r²SCAN predicts that orthorhombic Mg7Rh2In2 [Immm] has a D(E_F) of 0.33 per eV per atom.

r²SCAN gives orthorhombic V12CrGa3 [Pmmm] a principal EFG component V_zz at the Cr site of -0.59 ×10²¹ V/m², an electric field gradient asymmetry η at the chromium nucleus of 0.66, a modulus of the chromium nuclear quadrupole coupling e²Qq/h of 2.13 MHz and a Cr NQR frequency ν_NQR (highest line) of 1.14 MHz.

HSE gives hexagonal HoAuGe [P63mc] a carrier concentration n = p in the undoped material at 300 K of 1.4e+20 cm^-3, a carrier concentration n = p in the undoped material at 600 K of 1.8e+20 cm^-3 and a carrier concentration n = p in the undoped material at 900 K of 2.3e+20 cm^-3.

r²SCAN+rVV10 gives orthorhombic SrCaCdBiAs [Cmc21] an electron effective mass for density of states calculations of 0.26 mₑ, an effective density of states in the conduction band at 300 K of 3.3e+18 cm^-3, a CB1–CB2 separation of 0.23 eV, an effective mass (holes) of 0.19 mₑ, a hole DOS effective mass of 0.26 mₑ and an effective density of states in the valence band at 300 K of 3.4e+18 cm^-3.

r²SCAN gives monoclinic Cu2PdTe2Se [C2/m] an unscreened plasma energy of the conduction electrons of 2.40 eV, a minimum Drude plasma frequency over polarization directions of 1.02 eV, a lowest volume plasmon energy E_p of 16.42 eV, a plasmonic quality factor −ε_1/ε_2 at 633 nm of 0.45, an opaque-surface solar absorptance α_sol of 46 % and a visible light transmission (VLT) through a 10 nm film of 41 %.

GGA-PBEsol predicts that hexagonal Mo4ZnSiC2 [P-6m2] has a min. optical phonon freq. at Γ (imag. as negative) of 86.71 cm⁻¹, an ab-plane electron-phonon resistivity at 300 K of 28.53 μΩ·cm, a phonon-limited resistivity along the c axis at 300 K of 203.2 μΩ·cm, a λ_e-ph of 0.800 and a conduction-electron mean free path at 300 K of 3.189 nm.

GGA-PBEsol gives W4Ir2PtAg [Pmm2] (+1% biaxial strain in the (001) plane) a calculated band gap E_g of 0.00 eV.

r²SCAN gives cotunnite-type SrH2 [Pnma] an electron effective mass for density of states calculations of 1.7 mₑ, an effective density of states in the conduction band at 300 K of 5.3e+19 cm^-3, a CB1–CB2 separation of 0.00 eV, an effective mass (holes) of 2.7 mₑ, a hole DOS effective mass of 4.2 mₑ and an effective density of states in the valence band at 300 K of 2.2e+20 cm^-3.

r²SCAN+rVV10 predicts that triclinic C32H28Cl4CuN6O2 [P-1] has a shortest H–C distance of 1.08 angstrom, a d_NN(N–N) of 1.31 angstrom, a shortest N–C distance of 1.35 angstrom, a shortest C–O distance of 1.36 angstrom, a d_NN(C–C) of 1.37 angstrom and a shortest C–Cl distance of 1.74 angstrom.

HSE predicts that a random alloy of Gd0.25La1.75Sn2O7 [Fd-3m] has a calculated band gap E_g of 4.42 eV.

r²SCAN with HSE06 band edges gives a native vanadium interstitial in scheelite-type YVO4 a (4+/5+) thermodynamic transition level above the valence band edge of 0.77 eV, a (4+/5+) thermodynamic transition level below the conduction band edge of 3.63 eV, a (3+/4+) thermodynamic transition level above the valence band edge of 1.27 eV, a (3+/4+) thermodynamic transition level below the conduction band edge of 3.13 eV, a (2+/3+) thermodynamic transition level above the valence band edge of 2.18 eV and a (2+/3+) thermodynamic transition level below the conduction band edge of 2.22 eV.

HSE predicts that C16H19ClFN [P-1] has a calculated minimum direct band gap of 5.10 eV and a calculated electronic band gap E_g with SOC included of 5.10 eV.

r²SCAN predicts that tetragonal CoRh2Ir [I4/mmm] has a D(E_F) of 0.89 per eV per atom.

In experiments on ZrNiSn (F-43m), the smallest direct gap is 1.0 eV (half-Heusler, single crystal, optical reflectivity with Kramers-Kronig analysis), the band gap is 0.45 eV (half-Heusler, single crystal, optical reflectivity with Kramers-Kronig analysis) and the density is 7.81 g/cm³ (MgAgAs type, X-ray density, X-ray powder diffraction). HSE predicts that half-Heusler ZrNiSn has a calculated minimum direct band gap of 1.23 eV, a calculated electronic band gap E_g with SOC included of 0.59 eV, a density of 7.88 g/cm3 and a decomposition energy ΔE_d (compound minus competing phases) of -190 meV per atom.

r²SCAN predicts that rhombohedral Y3PdPt8 [R3m] has an electric field gradient asymmetry η at the palladium nucleus of 0.00.

r²SCAN predicts that orthorhombic BaAgAuGa2 [Imm2] has a spectral width of the indefinite-permittivity range of 0.00 eV and an avg. Im ε_inter for λ from 800 to 2500 nm of 30.

HSE gives O_i in a-O60Y40 (remark: this method failed its lab check; a learned potential made the glass) a standard deviation of the thermodynamic transition level ε(0/-1) with respect to the VBM, over sites of 0.26 eV, a standard deviation of the thermodynamic transition level ε(-1/-2) with respect to the VBM, over sites of 0.31 eV and a standard deviation of the thermodynamic transition level ε(0/-2) with respect to the VBM, over sites of 0.22 eV.

r²SCAN gives cubic TaSn [F-43m] a calculated band gap E_g of 0.00 eV.

r²SCAN+rVV10 predicts that C18H16O4S2 [P-1] has an E_hull of 241 meV per atom, an energy of cohesion of 4.99 eV/atom and a density of 1.61 g/cm3.

r²SCAN+rVV10 gives monoclinic C7H6N4S3 [P21] an average Bader charge of C of 0.41 e, an average Bader charge of H of 0.06 e, an average Bader charge of N of -1.06 e and an average Bader charge of S of 0.35 e.

As measured, unstrained Mn3Si (Fm-3m) has a band gap of 0 eV (a metal, no gap). AM05 predicts that D03 Mn3Si (-2.4% uniaxial deformation along [001]) has a calculated band gap E_g of 0.00 eV.

r²SCAN+rVV10 predicts that monoclinic ordered MnGaAlTe3.5Se0.5 [Pm] has a G of 17 GPa and a Young's modulus E of 43 GPa.

r²SCAN predicts that orthorhombic NiPS [Pmn21] has an avg. Im ε_inter for λ from 800 to 2500 nm of 25.

Measurements on unstrained CoSi2 (Fm-3m) find a Young's modulus of 160 GPa. r²SCAN gives monoclinic CoSi2 [C2/m] (using the CoGe2 cell parameters) a density of states within about 0.2 eV of the Fermi energy of 0.454 states/eV per atom, a Hill-averaged shear modulus G_H of 49.31 GPa, an isotropic Young's modulus in the Voigt–Reuss–Hill (VRH) scheme of 123.1 GPa, a Hill-averaged Poisson ratio of 0.248, a longitudinal sound velocity v_l (polycrystalline) of 5.741 km/s and a speed of sound (shear waves, polycrystal) of 3.323 km/s.